First-principles data

Q: What does r2SCAN give for MnGaN2 (Pna21)?
A: The maximum on-site magnetic moment is 3.13 μB, the J$_s$ is 0.00 T and the lowest energy among non-FM spin configurations, referenced to FM is -27 meV per magnetic atom.

Task: estimate the r2SCAN result for tetragonal Rb$_2$MnPtF$_6$ (I4/mmm, #139).
Answer: maximum on-site magnetic moment 3.97 μB, J$_s$ 0.00 T and lowest energy among non-FM spin configurations, referenced to FM -18 meV per magnetic atom

Q: What does r²SCAN+rVV10 give for LiMnSb (F-43m)?
A: The maximum on-site magnetic moment is 4.29 μB, the J$_s$ is 0.00 T and the lowest energy among non-FM spin configurations, referenced to FM is -131 meV per magnetic atom.

Task: estimate the r2SCAN result for K2Co3Se4 (Ibam).
Answer: maximum on-site magnetic moment 2.23 μB, J$_s$ 0.00 T and lowest energy among non-FM spin configurations, referenced to FM -147.4 meV per magnetic atom

Task: estimate the r²SCAN+U result for orthorhombic Cu$_3$CoO$_4$ (Pmma, #51).
Answer: maximum on-site magnetic moment 2.55 μB, J$_s$ 0.00 T and lowest energy among non-FM spin configurations, referenced to FM -95.8 meV per magnetic atom

Task: estimate the r2SCAN result for tetragonal FeCoPd$_2$ (I4/mmm, #139).
Answer: maximum on-site magnetic moment 3.36 μB, J$_s$ 1.28 T, absolute DOS spin polarization at E$_F$ 43 % and lowest energy among non-FM spin configurations, referenced to FM 74 meV per magnetic atom

Q: What does r²SCAN+U give for orthorhombic Co$_2$VO$_4$(AsO$_4$) (Amm2, #38)?
A: The maximum on-site magnetic moment is 2.98 μB, the J$_s$ is 0.00 T and the lowest energy among non-FM spin configurations, referenced to FM is -29 meV per magnetic atom.

Task: estimate the r2SCAN result for rhombohedral V$_2$(BO$_3$)(CO$_3$) (R32, #155).
Answer: maximum on-site magnetic moment 1.91 μB, J$_s$ 0.62 T, absolute DOS spin polarization at E$_F$ 100 % and lowest energy among non-FM spin configurations, referenced to FM 8 meV per magnetic atom

Q: What does r²SCAN+U give for Tl2NiMnO6 (R-3)?
A: The maximum on-site magnetic moment is 2.76 μB and the J$_s$ is 0.53 T.

Q: What does r2SCAN give for cubic NiMnTe (F$\bar{4}$3m, #216)?
A: The maximum on-site magnetic moment is 4.12 μB, the J$_s$ is 1.08 T, the absolute DOS spin polarization at E$_F$ is 63 % and the lowest energy among non-FM spin configurations, referenced to FM is 9 meV per magnetic atom.

Experimentally, Co2TiO4 (alloy, Fd-3m) has an ordered moment of 2.11 μB (for Co, 1.6 K, neutron powder diffraction).
Q: What does r²SCAN+U give for spinel cobalt orthotitanate (Fd$\bar{3}$m, #227)?
A: The maximum on-site magnetic moment is 2.61 μB, the J$_s$ is 0.93 T and the lowest energy among non-FM spin configurations, referenced to FM is 6 meV per magnetic atom.

Q: What does r²SCAN+rVV10 give for trigonal LiMnTe$_2$ (P3m1, #156) (remark: the magnetic order is undecided)?
A: The maximum on-site magnetic moment is 4.19 μB, the J$_s$ is 0.41 T, the absolute DOS spin polarization at E$_F$ is 44 % and the lowest energy among non-FM spin configurations, referenced to FM is 0.0 meV per magnetic atom.

Task: estimate the r2SCAN result for Hf3Co3Ga3H2 (P-62m).
Answer: maximum on-site magnetic moment 0.92 μB, J$_s$ 0.06 T, absolute DOS spin polarization at E$_F$ 21 % and lowest energy among non-FM spin configurations, referenced to FM 6 meV per magnetic atom

Q: What does r²SCAN+rVV10 give for monoclinic LiVF$_3$ (P2$_1$/c, #14)?
A: The maximum on-site magnetic moment is 2.21 μB, the J$_s$ is 0.00 T and the lowest energy among non-FM spin configurations, referenced to FM is -59 meV per magnetic atom.

Task: estimate the r2SCAN result for EuPdGa2 (Cmcm).
Answer: maximum on-site magnetic moment 6.77 μB, J$_s$ 1.02 T, absolute DOS spin polarization at E$_F$ 42 % and lowest energy among non-FM spin configurations, referenced to FM 9 meV per magnetic atom

When GdPt2 (Fd-3m) is measured, the net moment is 2.33 μB/atom (roughly, by magnetic measurements).
Q: What does r2SCAN give for orthorhombic GdPt$_2$ (Imma, #74)?
A: The maximum on-site magnetic moment is 7.04 μB, the J$_s$ is 1.35 T, the absolute DOS spin polarization at E$_F$ is 10 % and the lowest energy among non-FM spin configurations, referenced to FM is 3 meV per magnetic atom.